formula; symmetry; case; theory; remark; result; experiment
Ag3VSe3S; R3m; electrons; r2SCAN+SOC; "The undoped crystal's own electrons and holes change the coefficient by 10 μV/K or more up to 10¹⁹ per cm³ at 600 K and up to 10²⁰ at 900 K, and the second set's often at heavier doping and lower temperature too. Those values, of which some even have their sign reversed, hang on the gap, and on giving electrons and holes the same relaxation time. r2SCAN usually makes a gap too narrow. HSE06 gives these bands a gap of 1.53 eV; The electrons are so heavy that they may hop rather than move in bands, which the calculation assumes"; "Seebeck coefficient S at T = 300 K and doping concentration 1e+18 cm⁻³ -821 uV/K; Seebeck coefficient S at T = 300 K and doping concentration 1e+19 cm⁻³ -623 uV/K; Seebeck coefficient S at T = 300 K and doping concentration 1e+20 cm⁻³ -425 uV/K; Seebeck coefficient S at T = 300 K and doping concentration 1e+21 cm⁻³ -228 uV/K"; -
zinc-blende gallium(III) antimonide; -; -; GGA-PBEsol; -; bulk modulus B0 52 GPa; bulk modulus 56.3 GPa (zincblende)
thallium niobium selenide TlNbSe₂; P-6m2; (0001) surface; r²SCAN; -; surface formation energy 0.19 J/m2; -
C₅H₈F₄N₂O; C2/c; (001) biaxial strain, ε = +1.5%; HSE06+BSE; -; "Eb (lowest direct exciton) 3.272 eV; refractive index at 589 nm including excitonic effects 1.606"; -
La₄SrON₄; I4/m; -; r²SCAN; -; "absolute value of eQV_zz/h at the lanthanum nucleus 47.2 MHz; highest La NQR frequency 9.79 MHz; electric field gradient Vzz at O 0.29 ×10²¹ V/m²; electric field gradient asymmetry η at the oxygen nucleus 0.00; absolute value of eQV_zz/h at the oxygen nucleus 0.176 MHz; highest O NQR frequency 0.053 MHz"; -
strontium iridium oxide SrIrO₃; Cmcm; -; OFR2; -; computed band gap 0.00 eV; SrIrO3 (Pnma): band gap 0 eV (a metal, no gap)
amorphous As14Te54S32; -; -; r2SCAN+rVV10; a learned potential made the glass; "harmonic lattice specific heat CV at 100 K 0.201 J/(g K); harmonic lattice specific heat CV at 150 K 0.232 J/(g K); harmonic lattice specific heat CV at 200 K 0.249 J/(g K); harmonic lattice specific heat CV at 250 K 0.258 J/(g K); harmonic lattice specific heat CV at 300 K 0.264 J/(g K); harmonic lattice specific heat CV at 400 K 0.270 J/(g K)"; -
RhGeTe; Pbca; -; r²SCAN; -; "electric field gradient Vzz at Rh 2.59 ×10²¹ V/m²; electric field gradient asymmetry η at the rhodium nucleus 0.77; electric field gradient Vzz at Ge -19.7 ×10²¹ V/m²; electric field gradient asymmetry η at the germanium nucleus 0.13; absolute value of eQV_zz/h at the germanium nucleus 93.2 MHz; highest Ge NQR frequency 15.5 MHz"; -
Zr2AuCu; P4/mmm; -; PET-OMat-S (machine-learned potential); doubtful: it relaxed to a cell whose proportions differ from the given one's by over 8%; lowest optical phonon frequency at Γ (imaginary shown as negative) 76.83 cm⁻¹; -
Mn-Co-Rh-Ga compound MnCoRhGa; F-43m; (111) surface, a half layer of Co termination above Mn and, on the other side, a half layer of Co termination above Ga; r²SCAN; -; "avg. surface energy γs 2.10 J/m2; half the trace of the mean surface stress tensor (tensile positive) 1.5 N/m"; -
NaPmBr4; P2/m; -; HSE; 4f levels left out; computed direct band gap 4.21 eV; -
Pm-3m HoHg(100) on P4/nmm Ba2OTe(001); -; -; r2SCAN+rVV10; -; "smallest cross-interface atomic separation 3.18 Å; interface dipole Δ 1.45 eV"; -
Sr-Ca-Pb compound SrCaPb; Pnma; 600 K; r²SCAN; -; "phononic part of the thermal conductivity for heat flow along the crystallographic a axis 0.66 W/(m·K); lattice thermal conductivity along [010] 0.75 W/(m·K); κL along c 0.66 W/(m·K)"; -
scandium sodium niobium oxide ScNaNb₂O₇; C2; -; HSE06+BSE; -; "Eb (lowest direct exciton) 1.278 eV; energy of the first bright exciton 4.331 eV; refractive index at 589 nm including excitonic effects 2.079"; -
Sr₃BO₃As; P6₃/mmc; holes; r2SCAN+SOC; -; "peak τ-scaled power factor σS²/τ at 300 K 28 ×10¹⁰ W/(m K² s); peak τ-scaled power factor σS²/τ at 600 K 37 ×10¹⁰ W/(m K² s)"; -
La-Pt-Al compound La₂Pt₂Al; Immm; same cell size and shape as La₂Ni₂Al; r²SCAN; -; lowest optical phonon frequency at Γ (imaginary shown as negative) 82.93 cm⁻¹; -
amorphous Al80La15Ca5 oxide; -; -; r2SCAN+rVV10; a learned potential made the glass; "ρ 3.803 g/cm3; elastic modulus 127.248 GPa; cation coordination number (mean) 4.962; average nearest-neighbor bond length 1.993 Å; formation energy per atom -3.327 eV atom⁻¹"; -
I4₁/a CaMoO₄(001) on I-42m Zr₃GeO₈(001); -; -; r2SCAN+rVV10; -; "ideal work of separation 2.16 J/m2; smallest cross-interface atomic separation 2.21 Å; interface dipole Δ -0.435 eV"; -
R3m MoS2(0001) on I41/amd ScVO4(101); -; -; r2SCAN+rVV10 with HSE06 band edges; -; "VBO (MoS₂ relative to ScVO₄) 1.58 eV; CBO (MoS₂ relative to ScVO₄) -1.15 eV"; -
Th4GeTe4; C2/m; -; r2SCAN+rVV10; -; worst-axis ρ0λ 109 ×10⁻¹⁶ Ω m²; -
barium lanthanum oxide Ba₃La₄O₉; R3; -; r²SCAN; -; "maximum longitudinal piezoelectric coefficient e33* 0.97 C/m2; longitudinal d_max 8.0 pC/N; maximum shear piezoelectric response d_shear 11.0 pC/N; magnitude of the piezoelectric charge constant under hydrostatic pressure 3.5 pC/N; largest longitudinal open-circuit electric field per unit uniaxial stress 25.0 mV m/N; maximum k_t² 1.9 %"; -
manganomanganic oxide (Mn₃O₄); I4₁/a; -; r2SCAN+U; -; bulk modulus B0 160 GPa; Mn3O4 (hausmannite, I41/amd): bulk modulus 137 GPa (powder, isothermal, K' assumed 4, diamond anvil cell XRD)
C₂H₁₂FFeN₆O₈S₂; C2/c; -; r2SCAN+rVV10; -; computed direct band gap 1.78 eV; -
MnPbAl2; I4/mmm; -; LAK; -; magnetic moment per atom 0.94 μ_B/atom; -
mercury tantalum selenide HgTaSe₂; P-6m2; -; HSE; -; computed band gap 0.00 eV; -
Pd-Au-Sn compound PdAu₄Sn; C2/m; -; r²SCAN; -; "partial DOS of Pd 4d states at EF per eV and Pd atom 0.33; partial DOS of Au 5d states at EF per eV and Au atom 0.096; partial DOS of Sn 5s states at EF per eV and Sn atom 0.088; partial DOS of Sn 5p states at EF per eV and Sn atom 0.46"; -
AgHgPS4; Pc; -; r²SCAN; -; "bulk-to-shear modulus ratio 2.13; speed of sound (longitudinal) 3.37 km/s; shear-wave speed cs 1.81 km/s; Debye-averaged speed of sound 2.02 km/s; Debye characteristic temperature 214 K; κ_min 0.49 W/(m·K)"; -
SrMg5Si3; Cmcm; -; r²SCAN; -; "L* (CIELAB colour) 79; CIELAB red-green coordinate a* -1; color parameter b* -1; colour coordinate C* (CIELAB) 1"; -
Mo3Ir; Pm-3n; +2% uniaxial strain along [111]; r²SCAN; -; cell volume per atom 15.4 Å³ per atom; -
strontium molybdenum oxide Sr₃MoO₆; P2₁/c; oxygen-site vacancy, reduced coordinates (0.18, 0.05, 0.28), position 4e; r2SCAN with HSE06 band edges; "further charges may be stable; From another starting structure this defect rearranged the whole cell, so a lower form exists, its energies are upper limits, and its levels may be wrong"; PL band width W(300 K) for hole capture by the +1 state 0.64 eV; -
BaNiP₂O₈; C2/m; -; r2SCAN+SOC; -; "valence-band spin splitting 0.00 meV; spin-splitting parameter α of the valence band 0.00 eV Å; spin-orbit-induced spin splitting in the conduction band 0.00 meV; k-linear conduction-band spin-splitting coefficient 0.00 eV Å"; -
indium aluminum telluride In₂AlTe₄; I-42m; (101) surface, thickness t = 17.0 Å; DFT-LDA; -; computed band gap 0.00 eV; -